First-principles data

triclinic C₇H₁₄ClN₁₀O₆Sm (space group P1̄, no. 2) by r2SCAN+rVV10 → E_form -0.6 eV/atom
tetragonal RhNa₂F₆ (space group P4₂/mnm, no. 136) by DFT (r2SCAN) → E_form -2.4 eV/atom
orthorhombic ZnAg₅ (space group Pmmm, no. 47) by DFT (LDA) → E_form 0.0 eV/atom
AsSbSeTe2 (space group R3m) by SCAN+rVV10 → E_form -0.1 eV/atom
kesterite copper zinc tin sulfide by r2SCAN+rVV10 → E_form -0.6 eV/atom; vs measured: formation enthalpy = -468 kJ/mol (at 298 K, by reaction calorimetry from simple sulphides)
rhombohedral AuScTe₂ (space group R3m, no. 160) by DFT (r2SCAN) → E_form -0.9 eV/atom
monoclinic CoTi₄S₈ (space group C2/m, no. 12) by DFT-PBEsol → E_form -1.3 eV/atom
Ta4Mo (space group I4/m) by hybrid DFT (HSE06) (remark: doubtful: it includes the strain energy of another functional's geometry) → E_form -0.1 eV/atom
cubic GaAcO₃ (space group Pm3̄m, no. 221) by hybrid DFT (HSE06) → E_form -2.8 eV/atom
cubic SnGa₂In (space group Fm3̄m, no. 225) by DFT (r2SCAN) → E_form 0.2 eV/atom
orthorhombic Al₄NiTi (space group F222, no. 22) by DFT (r2SCAN) → E_form -0.2 eV/atom
tetragonal AuAgPdFe (space group P4mm, no. 99) by DFT (r2SCAN) → E_form 0.0 eV/atom
garnet-type Y₂Sr₃Ge₃O₁₂ by DFT (r2SCAN) → E_form -2.9 eV/atom
triclinic TiCO₃ (space group P1̄, no. 2) by r2SCAN+U+rVV10 → E_form -2.3 eV/atom
trigonal H₈TiAs₂F₆ (space group P3̄m1, no. 164) by SevenNet-l3i5+D3(BJ) (machine-learned potential) (remark: doubtful: it relaxed to a cell whose proportions differ from the given one's by over 8%) → E_form -1.1 eV/atom
tetragonal Al₂Ir₂FeMnTi₂ (space group P4̄m2, no. 115) by hybrid DFT (HSE06) → E_form -0.6 eV/atom
monoclinic ZrAs₂O₇ (zirconium pyroarsenate) (space group C2/c, no. 15) by DFT (r2SCAN) → E_form -2.0 eV/atom
monoclinic FeLiGe₂O₆ (space group C2/c, no. 15) by r2SCAN+U → E_form -1.9 eV/atom
monoclinic Rb₂CO₃ (dirubidium carbonate) (space group P2₁/c, no. 14) by HSEsol → E_form -1.8 eV/atom; vs measured: formation enthalpy = -1179 kJ/mol (298 K)
hexagonal Gd₅Si₃ (space group P6₃/mcm, no. 193) by BLYP → E_form -0.6 eV/atom
trigonal Al₃PAs₂ (space group P3m1, no. 156) by PET-OMat-S+D3(BJ) (machine-learned potential) → E_form -0.5 eV/atom
orthorhombic NiCrO₄ (nickel(II) chromate) (space group Cmcm, no. 63) by DFT (r2SCAN) → E_form -1.7 eV/atom
Ti2GeN (space group P63/mmc) by DFT (r2SCAN) → E_form -1.3 eV/atom
orthorhombic Cu₂Ta (space group Cmcm, no. 63) by DFT-PBEsol → E_form 0.1 eV/atom
monoclinic AlKSe₂ (space group C2/c, no. 15) by PET-OMat-S+D3(BJ) (machine-learned potential) → E_form -1.1 eV/atom
orthorhombic ReB (space group Pnma, no. 62) by DFT (r2SCAN) → E_form -0.1 eV/atom
rhombohedral TaCuO₃ (space group R3̄c, no. 167) by DFT-PBEsol → E_form -2.1 eV/atom
triclinic LaAgSe₂O₈ (space group P1̄, no. 2) by DFT (r2SCAN) → E_form -1.4 eV/atom
CdSiSb2 (space group I-42d) by HSE06+D3 → E_form 0.1 eV/atom
trigonal Hg₄Zn₂STe₅ (space group P3m1, no. 156) by PET-OMAD-S (machine-learned potential) → E_form -0.2 eV/atom
WMoAl2 (space group Cmmm) by PET-OMAD-S (machine-learned potential) → E_form 0.0 eV/atom
CsIO3 (space group R3m) by r2SCAN, corrected for spin-orbit coupling → E_form -1.0 eV/atom; vs measured: CsIO3 (phase not stated): formation enthalpy = -525.9 kJ/mol (298 K)